When layered perovskite Sr2RuO4 (I4/mmm) is calculated with DFT (r2SCAN), the ratio of bulk modulus to shear modulus is 1.88, the longitudinal sound velocity is 6.53 km s⁻¹, the sound velocity v_T (shear mode) is 3.64 km s⁻¹, the average speed of sound is 4.06 km s⁻¹, the characteristic Debye temperature Θ is 504 K and the κ_min is 1.3 W/mK. As measured, Sr2RuO4 (I4/mmm) has a Debye temperature of 410 K (calorimetric, T^3 term of the specific heat).
When VMo3 (Fm-3m) is calculated with DFT (r2SCAN) (remark: metallic, and in good metals electrons carry most of the heat), the ratio of bulk modulus to shear modulus is 2.36, the longitudinal sound velocity is 6.56 km s⁻¹, the sound velocity v_T (shear mode) is 3.41 km s⁻¹, the average speed of sound is 3.82 km s⁻¹, the characteristic Debye temperature Θ is 461 K and the κ_min is 1.2 W/mK.
When AsTe3 (Cmmm) is calculated with r²SCAN+rVV10 (remark: metallic, and in good metals electrons carry most of the heat), the ratio of bulk modulus to shear modulus is 4.53, the longitudinal sound velocity is 3.50 km s⁻¹, the sound velocity v_T (shear mode) is 1.45 km s⁻¹, the average speed of sound is 1.64 km s⁻¹, the characteristic Debye temperature Θ is 160 K and the κ_min is 0.38 W/mK.
When AgNiF3 (Cmcm) is calculated with r²SCAN+U, the ratio of bulk modulus to shear modulus is 3.73, the longitudinal sound velocity is 4.48 km s⁻¹, the sound velocity v_T (shear mode) is 1.99 km s⁻¹, the average speed of sound is 2.25 km s⁻¹, the characteristic Debye temperature Θ is 292 K and the κ_min is 0.89 W/mK.
When Ca3AgZn3 (C2/m) is calculated with DFT (r2SCAN) (remark: metallic, and in good metals electrons carry most of the heat), the ratio of bulk modulus to shear modulus is 2.62, the longitudinal sound velocity is 3.90 km s⁻¹, the sound velocity v_T (shear mode) is 1.96 km s⁻¹, the average speed of sound is 2.20 km s⁻¹, the characteristic Debye temperature Θ is 226 K and the κ_min is 0.52 W/mK.
When BaPb2(CO3)2F2 (R-3m) is calculated with r²SCAN+rVV10, the ratio of bulk modulus to shear modulus is 2.17, the longitudinal sound velocity is 3.82 km s⁻¹, the sound velocity v_T (shear mode) is 2.04 km s⁻¹, the average speed of sound is 2.28 km s⁻¹, the characteristic Debye temperature Θ is 284 K and the κ_min is 0.77 W/mK.
We ran DFT (r2SCAN) on NbV6W (Amm2) (remark: metallic, and in good metals electrons carry most of the heat) and found that its ratio of bulk modulus to shear modulus is 3.55, its longitudinal sound velocity is 5.34 km s⁻¹, its sound velocity v_T (shear mode) is 2.42 km s⁻¹, its average speed of sound is 2.73 km s⁻¹, its characteristic Debye temperature Θ is 334 K and its κ_min is 0.96 W/mK.
When TlCuTiTe3 (P21/m) is calculated with r²SCAN+rVV10, the ratio of bulk modulus to shear modulus is 2.09, the longitudinal sound velocity is 2.88 km s⁻¹, the sound velocity v_T (shear mode) is 1.56 km s⁻¹, the average speed of sound is 1.74 km s⁻¹, the characteristic Debye temperature Θ is 172 K and the κ_min is 0.37 W/mK.